Simulation summary

Task: estimate the PBE result for Li [Im-3m].
Answer: elastic constant C44 10.85 GPa and Poisson's ratio (Hill average) 0.358
As measured, Li (Im-3m) has a C44 of 8.8 GPa (bcc, 298 K) and a Poisson's ratio of 0.36 (bcc, polycrystal, derived from measured elastic moduli).

Q: What does r2SCAN give for Na₃Ra [P6₃/mmc, no. 194]?
A: The formation energy is 0.04 eV per atom.

Q: What does r2SCAN+rVV10 give for MgMoO₃(SeO₃) [P2₁, no. 4]?
A: The density is 4.43 g/cm³, the energy above competing phases is 46 meV/atom and the cohesive energy is 4.98 eV/atom.

Task: estimate the r2SCAN+U ΔSCF, scaled to measurement result for KBF₄ [I4₁/a, no. 88].
Answer: estimated energy of Eu²⁺'s lowest 4f-5d absorption 3.66 eV

Task: estimate the PBE result for wurtzite AlAs [P63mc].
Answer: elastic constant C44 31.71 GPa

Q: What does PBE+D3(BJ) give for a two-dimensional (2D) nanosheet of BiSbSeTe₂ [R3m, no. 160] (3 layers)?
A: The calculated smallest direct gap is 0.300 eV.

Task: estimate the PBEsol result for KHg2-type SrAl₂.
Answer: resistivity at 300 K 28.1 μΩ cm

Task: estimate the r2SCANh result for TiOCl [Pmmn].
Answer: band gap by r2SCANh 1.64 eV and excess of the least direct gap over the band gap by r2SCANh 0.06 eV
When it is measured, the optical gap is 2.0 eV (at an unstated temperature, by optical spectroscopy).

Q: What does PBE give for Hf₃PtN [Pm3̄m, no. 221]?
A: The density is 14.71 g/cm³, the energy above competing phases is 109 meV/atom, the cohesive energy is 7.11 eV/atom and the states at Fermi level is 0.29 per eV per atom.

Q: What does PBEsol give for alpha-MoB₂ (at 12 GPa)?
A: The density of states within about 0.2 eV of the Fermi level is 0.463 states/eV per atom, the mean Fermi velocity is 6.841 10⁵ m/s, the Drude plasma energy (mean over directions) is 8.637 eV, the Drude plasma energy (in the basal plane) is 8.239 eV, the Drude plasma energy (along c) is 9.383 eV and the resistivity times mean free path, ρλ (mean over directions) is 5.004 10⁻¹⁶ Ω m².

Q: What does RPBE give for Li₂CaSiO₄ [I4̄2m, no. 121]?
A: The formation energy is -2.63 eV per atom.

Q: What does PBE+D3(BJ) give for a sheet of HfSbCl [P3m1] (2 layers)?
A: The density of states within about 0.2 eV of the Fermi level is 0.546 states/eV per atom.